Within HSE06 with spin–orbit coupling, the interface of Si1−xGex (x = 0.6875) with Si1−xGex (x = 0.8125), strained to Ge (001) is found to have an electron barrier from the first layer into the second of 0.142 eV, a hole barrier from the first layer into the second of -0.071 eV, a calculated first layer's gap of 0.753 eV and a calculated second layer's gap of 0.824 eV.
LaFe2 (Fd-3m, cubic) was studied in DFT (r2SCAN), where its magnetic moment equals 1.36 μB/atom.
the (10-11) SrBi2O6 surface (P-31m, trigonal) was studied in DFT (r2SCAN), where its surface energy equals 0.78 J/m2.
TiSiO4 (titanium orthosilicate) (I-4m2, tetragonal) was studied in DFT (r2SCAN), where its lowest optical phonon at the zone centre (negative if imaginary) equals 255.7 cm⁻¹, its mean electronic relative permittivity equals 4.591, its long-wavelength refractive index (mean over directions) equals 2.143 and its birefringence (extraordinary less ordinary index) equals 0.069.
P-doped Y3Ge5(0001)/Ge(111) interface (P on Ge site) (1.2×10¹⁴ per cm²) was studied in hybrid DFT (HSE06) (remark: an idealized interface; the same calculation in r2SCAN failed its lab check), where its energy relative to the main interface site (in place of Ge, in the interior of Ge) equals 0.60 eV, its energy relative to the main interface site (in place of Ge, in the third atomic layer of Ge) equals 0.42 eV, its energy relative to the main interface site (in place of Ge, in the first atomic layer of Ge) equals 0.00 eV and its energy relative to the main interface site (in place of Ge, in the interior of Y3Ge5) equals -0.48 eV.
Within hybrid DFT (HSE06), Ba3VO5 (I4/mcm, tetragonal) is found to have an electronic permittivity of 3.81, a refractive index of 1.95, a birefringence of 0.006, a reflectance below the gap of 0.104 and an electronic polarisability of 18.1 Å³ per formula unit.
Hf2S3Te (C2/m) was studied in r²SCAN+rVV10 (remark: doubtful: the gap is so narrow that the bands may be crossed or inverted), where its calculated band gap equals 0.14 eV.
YAl3Se6 (P-31c) was studied in an estimate of Ce³⁺'s light (r²SCAN+U ΔSCF and a learned potential's force constants), where its estimated Stokes shift of Ce³⁺ equals 0.11 eV and its estimated width of each of Ce³⁺'s two emission bands at 300 K equals 130 meV.
Within DFT (r2SCAN), the (0001) surface of hcp Re (P63/mmc) (ending in Re over Re) is found to have a surface energy of 2.77 J/m2.
Within hybrid DFT (HSE06), FeMoN2 (P63/mmc) is found to have a calculated least direct gap of 1.53 eV.
Within hybrid DFT (HSE06), Ta4CoSi (I422, tetragonal) is found to have a volume of 15.6 Å³/atom.
AgCuTlInS4 (I-4, tetragonal) (on the lattice of AgCuTlInSe4) was studied in DFT (r2SCAN), where its mean distance to the nearest neighbour equals 2.501 Å and its mean distance from the S site to its 4 nearest neighbours equals 2.598 Å.